With r2SCAN, we obtain for Pa2ScNiS5 (Cmc21, No. 36) an average volume per atom of 19 Å³/atom. In experiments on unstrained Cr3Si (Pm-3n), the volume is 11.81 Å³/atom (diffraction). Calculations on Cr3Si (Pm-3n, No. 223) (biaxially strained by -2.4% in the (110) plane) with PET-OMat-S (machine-learned potential) yield an average volume per atom of 11 Å³/atom. Calculations on Ga2AlAsTe3 (Cm) with PET-OMAD-S (machine-learned potential) yield an average volume per atom of 28 Å³/atom. With HSE06+D3(BJ), we obtain for ordered Hf0.5Ti0.5Te3 (Pm, No. 6) an average volume per atom of 26 Å³/atom.